Calculated properties

VAlO₄ in #2 by r²SCAN -> percent change in lattice parameter a per 1% change in volume 0.31, relative change in lattice constant b (%) for a volume expansion of 1% 0.29, percentage change in lattice constant c for a volume change of 1% 0.45
MgEuH₄ in #36 by r²SCAN -> ⟨q_Bader⟩(Eu) 1.47 e, ⟨q_Bader⟩(Mg) 1.65 e, ⟨q_Bader⟩(H) -0.78 e
Pm3̄m SrMg(111)/Pnma Ca₂GeO₄(010) interface by r2SCAN+rVV10 (remark: this method failed a lab check: work of separation) -> ideal work of separation 1.19 J m-2
PbNi2Sn2O7 in I4/mmm by SevenNet-0 (machine-learned potential) (remark: not the ground state) -> cell volume per atom 12 Å3/atom
chalcopyrite AlCuS₂, +1.5% biaxial strain in the (110) plane by GGA-PBEsol -> lowest optical phonon frequency at Γ (imaginary shown as negative) 81.21 cm^-1
Al₃Ga₄Sb₃As₄ in #44 by GGA-PBEsol -> E_f -0.2 eV atom⁻¹
Ni₁₄VAs in #123 by r²SCAN -> m(V) -0.80 Bohr magnetons
Mn₂ZrO₆ in #162, at 10 GPa by SCAN+rVV10 (remark: not the ground state) -> maximum atom-resolved spin moment 2.677 Bohr magnetons
RhRuBa₂Si₂ in #115 by r2SCAN+rVV10 -> bulk modulus 23.5 GPa
Ga₃Co₂Mg in #63 by r²SCAN -> total magnetic moment per atom 0.0 μB per atom
IrSc₂ in #227 by r²SCAN (remark: metallic, and in good metals electrons carry most of the heat) -> K/G 4.33, speed of longitudinal sound waves 4.45 km/s, transverse elastic wave velocity vt 1.87 km/s, mean acoustic wave velocity 2.12 km/s, Debye temperature 235 K, minimum lattice contribution to the thermal conductivity 0.63 W/(m·K)
V₂SiO₄ in #227 by r2SCAN+U -> mean V on-site force constant 247 N/m, mean Si on-site force constant 660 N/m, mean O on-site force constant 287 N/m
Cr₂Ti in #227 by r²SCAN -> cell volume per atom 13 Å3/atom [experiment: Cr2Ti (P63/mmc): volume = 14.05 Å³/atom (diffraction)]
MgPt9Sn2 in P4/mmm by r²SCAN -> CIELAB lightness 84, a* -3, b* value 2, C*ab 4
LaZnSn in P63/mmc by r²SCAN -> minimum Zn–Sn interatomic distance 2.73 angstrom, minimum La–Zn interatomic distance 3.11 angstrom, minimum La–Sn interatomic distance 3.34 angstrom
CO₂-III in #64 by rVV10 (remark: without LO-TO splitting) -> highest Γ-point phonon frequency 2323 cm^-1 [experiment: CO2 (alpha-CO2 (cubic), Pa-3): highest zone-centre phonon = 2344 cm⁻¹ (film, 65 K, infrared transmission spectroscopy)]
LiAgPuCl6 in P-31c by r2SCAN+rVV10 -> energy above the convex hull 4 meV/atom, E_coh per atom 3.63 eV atom⁻¹, crystal density 4.36 g/cc, formation energy with SOC -1.823 eV atom⁻¹
CsAs₃O₆ in #4 by HSE -> total magnetic moment per atom 0.0 μB per atom
GeS₂ in #137, at 600 K by r2SCAN+rVV10 -> phonon frequency at which cumulative κ_lat reaches 50% of the total 78 cm^-1, phonon frequency at which cumulative κ_lat reaches 90% of the total 148 cm^-1
TiScGe in #139 by r²SCAN -> imaginary part of the dielectric constant due to interband transitions at 0.5 eV 32, imaginary part of the dielectric constant due to interband transitions at 0.75 eV 25, imaginary part of the dielectric constant due to interband transitions at 1 eV 20, imaginary part of the dielectric constant due to interband transitions at 1.25 eV 17, imaginary part of the dielectric constant due to interband transitions at 1.5 eV 16, imaginary part of the dielectric constant due to interband transitions at 2 eV 18
ZnNiMg₂Ba in #123 by r²SCAN -> Ba 5d PDOS at EF (states/eV/Ba atom) 1.20, Ni 3d PDOS at EF (states/eV/Ni atom) 0.35, Zn 3d PDOS at EF (states/eV/Zn atom) 0.005
VMnAs in P4/nmm by r²SCAN -> mean V on-site force constant 201 N/m, mean Mn on-site force constant 85 N/m, mean As on-site force constant 179 N/m
Sn₃Ti₂S₄Se₆ in #156 by r2SCAN+D3(BJ) (remark: without LO-TO splitting) -> highest Γ-point phonon frequency 347 cm^-1
Sc₂CuSbO₆ in #146 by r²SCAN -> ⟨q_Bader⟩(Cu) 0.74 e, ⟨q_Bader⟩(Sc) 2.13 e, ⟨q_Bader⟩(Sb) 2.99 e, ⟨q_Bader⟩(O) -1.33 e
PbSCl in #12 by r2SCAN+rVV10 -> energy above the convex hull 36 meV/atom, E_coh per atom 3.42 eV atom⁻¹, crystal density 5.49 g/cc, formation energy with SOC -0.831 eV atom⁻¹
Al₃GaBP₅ in #160, +0.5% biaxial strain in the (10-10) plane by evGW0@r2SCAN -> calculated lowest direct bandgap 2.041 eV
rocksalt SnS in #225 by HSE06+SOC -> S_undoped(300 K) with DOS scattering -19 uV/K, S_undoped(600 K) with DOS scattering 18 uV/K, S_undoped(900 K) with DOS scattering 29 uV/K
CaRb₂P₂O₆ in #166 by r²SCAN -> one-dimensional rms displacement of Rb atoms at 298 K 0.125 angstrom, one-dimensional rms displacement of Ca atoms at 298 K 0.080 angstrom, one-dimensional rms displacement of P atoms at 298 K 0.077 angstrom, one-dimensional rms displacement of O atoms at 298 K 0.113 angstrom
MgHg3S4 in P3m1 by MACE-MPA-0 (machine-learned potential) (remark: without LO-TO splitting) -> highest Γ-point phonon frequency 308 cm^-1
ordered Sn₀.₂Si₀.₈ in #119, on the lattice of GeSi4 by GGA-PBEsol -> lowest optical phonon frequency at Γ (imaginary shown as negative) 44.25 cm^-1
C₁₇H₁₂N₂O in #2 by r2SCAN+rVV10 -> electron effective mass me* at 6° from a 2.8 mₑ, me* at 11° from c 5.8 mₑ, me* at 3° from the (010) plane normal 44 mₑ
Mo₂LaB₆ in #71 by r²SCAN -> ⟨q_Bader⟩(La) 1.50 e, ⟨q_Bader⟩(Mo) 0.91 e, ⟨q_Bader⟩(B) -0.55 e